Simulation summary

Task: estimate the r²SCAN result for IrFeTi6 (space group I4/mmm).
Answer: energy above the convex hull 61 meV/atom, atomization energy per atom 5.29 eV atom⁻¹, density of states at the Fermi energy 1.13 per eV per atom, Sommerfeld parameter γ from the bare DOS at E_F 21.28 mJ/(mol K²), crystal density 7.10 g cm⁻³ and ΔH_f (incl. SOC) -0.303 eV atom⁻¹

Q: What does r²SCAN give for InNb (space group I4/mmm)?
A: The energy above the convex hull is 61 meV/atom, the atomization energy per atom is 4.47 eV atom⁻¹, the density of states at the Fermi energy is 0.74 per eV per atom, the Sommerfeld parameter γ from the bare DOS at E_F is 3.48 mJ/(mol K²) and the crystal density is 8.09 g cm⁻³.

Q: What does r²SCAN give for Mn3Sr2As2O2 (space group I4/mmm)?
A: The energy above the convex hull is 0.0 meV/atom, the atomization energy per atom is 4.41 eV atom⁻¹, the density of states at the Fermi energy is 0.27 per eV per atom, the Sommerfeld parameter γ from the bare DOS at E_F is 5.67 mJ/(mol K²) and the crystal density is 5.45 g cm⁻³.

Task: estimate the r²SCAN result for tetragonal Rh2CuO4.
Answer: energy above the convex hull 19 meV/atom, atomization energy per atom 4.59 eV atom⁻¹, density of states at the Fermi energy 0.33 per eV per atom, Sommerfeld parameter γ from the bare DOS at E_F 5.46 mJ/(mol K²) and crystal density 7.27 g cm⁻³

Q: What does PBEsol+DMFT give for La2RhPt3Ge4 (space group P-4m2)?
A: The γ is 13.18 mJ/(mol K²).

Task: estimate the r²SCAN result for TaPd7Pt4 (space group P-1).
Answer: energy above the convex hull 37 meV/atom, atomization energy per atom 5.21 eV atom⁻¹, density of states at the Fermi energy 0.95 per eV per atom, Sommerfeld parameter γ from the bare DOS at E_F 26.9 mJ/(mol K²), crystal density 15.57 g cm⁻³ and ΔH_f (incl. SOC) -0.263 eV atom⁻¹

Q: What does r2SCAN+rVV10 give for Sn2InCuSe5 (space group Cmc21)?
A: The energy above the convex hull is 109 meV/atom, the atomization energy per atom is 3.41 eV atom⁻¹, the density of states at the Fermi energy is 0.38 per eV per atom, the Sommerfeld parameter γ from the bare DOS at E_F is 8.10 mJ/(mol K²), the crystal density is 5.87 g cm⁻³ and the ΔH_f (incl. SOC) is -0.381 eV atom⁻¹.

Task: estimate the r²SCAN result for Ir6MnV3 (space group P21/m).
Answer: energy above the convex hull 46 meV/atom, atomization energy per atom 6.51 eV atom⁻¹, density of states at the Fermi energy 0.58 per eV per atom, Sommerfeld parameter γ from the bare DOS at E_F 13.7 mJ/(mol K²), crystal density 16.42 g cm⁻³ and ΔH_f (incl. SOC) -0.512 eV atom⁻¹

Task: estimate the ab initio molecular dynamics (r2SCAN, at a learned potential's melting point) result for Ni4Zr3Si4 (space group Immm).
Answer: latent heat of fusion (AIMD) 422 kJ/mol, solid-to-liquid volumetric change at the melting point 6.6 %, volume per atom of the crystalline phase at the predicted melting temperature (DFT-MD) 15.23 Å3/atom, AIMD liquid density at the calculated melting point 5.77 g cm⁻³, atom-averaged self-diffusivity of the melt at the predicted melting point from first-principles molecular dynamics 1.8 10⁻⁵ cm²/s and AIMD density of states at the Fermi level of the liquid at the calculated melting point 0.63 per eV and atom

Q: What does r2SCAN+rVV10 give for Eu3As2S8 (space group R-3c)?
A: The constant-volume heat capacity at 50 K is 107 J/(mol K), the constant-volume heat capacity at 100 K is 196 J/(mol K), the constant-volume heat capacity at 200 K is 273 J/(mol K), the constant-volume heat capacity at 298 K is 298 J/(mol K), the constant-volume heat capacity at 600 K is 317 J/(mol K) and the constant-volume heat capacity at 1000 K is 321 J/(mol K).

Q: What does r²SCAN give for PtSr6Ba2 (space group Fm-3m)?
A: The energy above the convex hull is 5 meV/atom, the atomization energy per atom is 2.55 eV atom⁻¹, the density of states at the Fermi energy is 0.70 per eV per atom, the Sommerfeld parameter γ from the bare DOS at E_F is 14.76 mJ/(mol K²), the crystal density is 3.49 g cm⁻³ and the ΔH_f (incl. SOC) is -0.257 eV atom⁻¹.

Task: estimate the r2SCAN+rVV10 result for Ta3MoSe2S6 (space group Imm2).
Answer: energy above the convex hull 0.0 meV/atom, atomization energy per atom 5.67 eV atom⁻¹, density of states at the Fermi energy 0.29 per eV per atom, Sommerfeld parameter γ from the bare DOS at E_F 8.2 mJ/(mol K²), crystal density 6.93 g cm⁻³ and ΔH_f (incl. SOC) -1.092 eV atom⁻¹

Q: What does r²SCAN give for Y6Se5S (space group C2/m)?
A: The energy above the convex hull is 0.0 meV/atom, the atomization energy per atom is 5.42 eV atom⁻¹, the density of states at the Fermi energy is 0.30 per eV per atom, the Sommerfeld parameter γ from the bare DOS at E_F is 8.4 mJ/(mol K²) and the crystal density is 5.64 g cm⁻³.

Task: estimate the PBEsol+DMFT result for CuNi3Co4 (space group P2/m) (-1% uniaxial strain along [010]).
Answer: γ 138.72 mJ/(mol K²)

Q: What does r²SCAN give for HfNbMoAl (space group F-43m)?
A: The energy above the convex hull is 100 meV/atom, the atomization energy per atom is 5.74 eV atom⁻¹, the density of states at the Fermi energy is 0.10 per eV per atom, the Sommerfeld parameter γ from the bare DOS at E_F is 0.96 mJ/(mol K²), the crystal density is 9.30 g cm⁻³ and the ΔH_f (incl. SOC) is -0.238 eV atom⁻¹.

Task: estimate the PBEsol+DMFT result for Ru9CrV2 (space group P4/mmm).
Answer: γ 41.00 mJ/(mol K²)

Task: estimate the PBEsol+DMFT result for Al3IrNb2 (space group P63/mmc).
Answer: γ 8.184 mJ/(mol K²)

Q: What does r2SCAN, harmonic give for SnGaNiCoGe (space group P3m1)?
A: The upper bound over lower bound of the lowest forbidden phonon frequency range (DFT-r2SCAN, 1 if there is none) is 1, the zero-point energy (ZPE) calculated with r2SCAN is 28.8 meV/atom and the harmonic vibrational entropy at 298 K from r2SCAN is 175.0 J/(mol K).

Task: estimate the r²SCAN result for NbTi2ZrN4 (space group P2/m).
Answer: energy above the convex hull 82 meV/atom, atomization energy per atom 6.79 eV atom⁻¹, density of states at the Fermi energy 0.42 per eV per atom, Sommerfeld parameter γ from the bare DOS at E_F 7.92 mJ/(mol K²) and crystal density 6.68 g cm⁻³

Task: estimate the r²SCAN result for Al4Pt3IrCa2 (space group P-4m2).
Answer: energy above the convex hull 10 meV/atom, atomization energy per atom 5.33 eV atom⁻¹, density of states at the Fermi energy 0.35 per eV per atom, Sommerfeld parameter γ from the bare DOS at E_F 8.2 mJ/(mol K²), crystal density 8.71 g cm⁻³ and ΔH_f (incl. SOC) -1.042 eV atom⁻¹

Q: What does PET-OMAD-S (machine-learned potential) give for gallium sesquisulfide (Ga2S3) (space group Imm2)?
A: The lowest Γ-point phonon frequency excluding acoustic modes (imaginary reported as negative) is 62.37 cm-1, the directionally averaged linear coefficient of thermal expansion (CTE) at 300 K is 17.91 10⁻⁶/K, the mode-averaged Grüneisen parameter at T = 300 K is 0.953, the C_p at 300 K is 113.05 J/(mol K) and the entropy at 298.15 K is 145.85 J/(mol K).
In the lab, Ga2S3 (Cc) shows a standard entropy of 34 cal/(mol K) (298 K). In the lab, Ga2S3 (monoclinic ordered metal-deficient zinc blende, Cc) shows a heat capacity of 112.6 J/(mol K) (powder, 298 K, Tian-Calvet and relaxation calorimetry).

Q: What does r²SCAN give for IrCeNaH6 (space group F-43m)?
A: The energy above the convex hull is 2 meV/atom, the atomization energy per atom is 3.47 eV atom⁻¹, the density of states at the Fermi energy is 0.37 per eV per atom, the Sommerfeld parameter γ from the bare DOS at E_F is 7.83 mJ/(mol K²), the crystal density is 6.10 g cm⁻³ and the ΔH_f (incl. SOC) is -0.552 eV atom⁻¹.

Task: estimate the PBEsol+DMFT result for Cu3Ti (space group Pm-3m).
Answer: γ 24.348 mJ/(mol K²)

Task: estimate the r2SCAN+rVV10 result for PdKI6 (space group C2/m).
Answer: energy above the convex hull 102 meV/atom, atomization energy per atom 2.20 eV atom⁻¹, density of states at the Fermi energy 0.61 per eV per atom, Sommerfeld parameter γ from the bare DOS at E_F 11.44 mJ/(mol K²), crystal density 5.09 g cm⁻³ and ΔH_f (incl. SOC) -0.445 eV atom⁻¹

Q: What does r²SCAN give for double perovskite ReMgSr2O6?
A: The energy above the convex hull is 0.0 meV/atom, the atomization energy per atom is 5.71 eV atom⁻¹, the density of states at the Fermi energy is 0.36 per eV per atom, the Sommerfeld parameter γ from the bare DOS at E_F is 8.5 mJ/(mol K²), the crystal density is 6.54 g cm⁻³ and the ΔH_f (incl. SOC) is -2.717 eV atom⁻¹.

Task: estimate the r²SCAN result for Al5Ag3Ca2 (space group P-4m2).
Answer: energy above the convex hull 101 meV/atom, atomization energy per atom 3.29 eV atom⁻¹, density of states at the Fermi energy 0.42 per eV per atom, Sommerfeld parameter γ from the bare DOS at E_F 9.8 mJ/(mol K²) and crystal density 4.30 g cm⁻³

Task: estimate the r²SCAN result for amorphous Ni63Zr37 (remark: a learned potential made the glass).
Answer: DOS at E_F 0.72 per eV per atom and Sommerfeld constant from the bare density of states 2.0 ×10⁻⁴ k_B/K per atom

Q: What does r²SCAN give for In9Ni2Ba (space group P6/mmm)?
A: The energy above the convex hull is 46 meV/atom, the atomization energy per atom is 3.01 eV atom⁻¹, the density of states at the Fermi energy is 0.41 per eV per atom, the Sommerfeld parameter γ from the bare DOS at E_F is 11.8 mJ/(mol K²) and the crystal density is 7.41 g cm⁻³.

Q: What does r2SCAN+rVV10 give for Cr4ZnCuTe8 (space group F-43m)?
A: The energy above the convex hull is 1 meV/atom, the atomization energy per atom is 3.35 eV atom⁻¹, the density of states at the Fermi energy is 0.24 per eV per atom, the Sommerfeld parameter γ from the bare DOS at E_F is 8.0 mJ/(mol K²), the crystal density is 6.35 g cm⁻³ and the ΔH_f (incl. SOC) is -0.431 eV atom⁻¹.

Q: What does PBEsol+DMFT give for Fe3RuY2 (space group P63/mmc)?
A: The γ is 78.78 mJ/(mol K²).

Q: What does r2SCAN+rVV10 give for Sn3Te2S (space group Immm)?
A: The energy above the convex hull is 71 meV/atom, the atomization energy per atom is 3.37 eV atom⁻¹, the density of states at the Fermi energy is 0.015 per eV per atom, the Sommerfeld parameter γ from the bare DOS at E_F is 0.24 mJ/(mol K²), the crystal density is 6.11 g cm⁻³ and the ΔH_f (incl. SOC) is -0.280 eV atom⁻¹.

Task: estimate the PBEsol+DMFT result for NiSrP6 (space group C2/m) (on the lattice of SrPdP6).
Answer: γ 0.640 mJ/(mol K²)